First-principles data

Fr2CmO3 [Cmc21, No. 36] / r2SCAN / E above hull 0.0 meV/atom / N(EF) 0.58 per eV per atom / bare Sommerfeld coefficient 1.65 ×10⁻⁴ k_B/K per atom / mass density 8.23 g/cc / total magnetic moment 6 μB per formula unit / E_form (SOC) -2.138 eV atom⁻¹
Pt4CoNi intermetallic [P4/nmm, No. 129], sheared by +4.5% between the [110] and [001] axes / PBEsol+DMFT / electronic specific heat coefficient 68.64 mJ/(mol K²)
rubidium arsenide Rb2As3 [Fmmm, No. 69] / r2SCAN+rVV10 / vibrational entropy at 50 K 51.0 J/(mol K) / vibrational entropy at 100 K 109.5 J/(mol K) / vibrational entropy at 200 K 185.0 J/(mol K) / vibrational entropy at 298 K 232.0 J/(mol K) / vibrational entropy at 600 K 318.0 J/(mol K) / vibrational entropy at 1000 K 381.0 J/(mol K)
lanthanum palladium boride La2Pd8B [Amm2, No. 38] / r2SCAN / E above hull 22 meV/atom / cohesive energy of the solid 4.92 eV atom⁻¹ / N(EF) 0.37 per eV per atom / bare Sommerfeld coefficient 9.7 mJ/(mol K²) / mass density 9.70 g/cc
cadmium beryllium oxide Cd2BeO3 [Pca21, No. 29] / PET-MAD, harmonic, on a structure that the potential relaxed and DFT didn't / upper edge divided by lower edge of the lowest-frequency gap in the phonon spectrum computed with a machine-learning force field (1 without a gap) 1 / MLIP zero-point energy E_ZPE 66.1 meV/atom / vibrational entropy at 298 K by a learned potential 124.8 J/(mol K)
TiGeSi [F222, No. 22] / PBEsol+DMFT / electronic specific heat coefficient 3.051 mJ/(mol K²)
barium tantalum oxide Ba3Ta4O12 [Im-3m, No. 229] / r2SCAN, harmonic / upper bound over lower bound of the lowest forbidden phonon frequency range (DFT-r2SCAN, 1 if there is none) 1 / phonon zero-point energy computed with the r2SCAN functional 59.5 meV/atom / r2SCAN vibrational entropy at 298 K 407 J/(mol K)
lanthanum iridium silicide LaIrSi [P213, No. 198] / Eliashberg theory (on r2SCAN's linear response, with PBEsol's spin-orbit correction) / r2SCAN electronic specific heat coefficient γ, including any spin-orbit correction 3.16 mJ/(mol K²) / r2SCAN superconducting critical temperature from the anisotropic Eliashberg equations with any spin–orbit coupling (SOC) correction applied 0.0 K / EPC constant λ 0.36 / isotropic Eliashberg Tc 0.0 K / λ × mean-squared phonon energy from r2SCAN (SOC correction included, if any) 129 meV² / logarithmic average phonon frequency ω_log in r2SCAN, including any spin-orbit correction 11.5 meV [experimental value: Sommerfeld coefficient 2.799 mJ/(mol K²) (at a low temperature, from the heat capacity, on a polycrystal), superconducting temperature 2.3 K (LaIrSi (ZrOS) type)]
yttrium iron iridium boride Y2Fe2Ir3B4 [Fmmm, No. 69] / r2SCAN / E above hull 42 meV/atom / cohesive energy of the solid 6.43 eV atom⁻¹ / N(EF) 0.35 per eV per atom / bare Sommerfeld coefficient 9.0 mJ/(mol K²) / mass density 10.21 g/cc / E_form (SOC) -0.632 eV atom⁻¹
palladium selenide Pd5Se [C2/m, No. 12] / r2SCAN / E above hull 48 meV/atom / cohesive energy of the solid 3.93 eV atom⁻¹ / N(EF) 0.80 per eV per atom / bare Sommerfeld coefficient 11.34 mJ/(mol K²) / mass density 11 g/cc
Nb2MoCo intermetallic [P4/mmm, No. 123] / PBEsol+DMFT / electronic specific heat coefficient 14.452 mJ/(mol K²)
amorphous Si25As5Se70 / r2SCAN+rVV10 (remark: a learned potential made the glass) / vibrational entropy at 300 K 4.41 k_B per atom / zero-point vibrational energy 36.5 meV/atom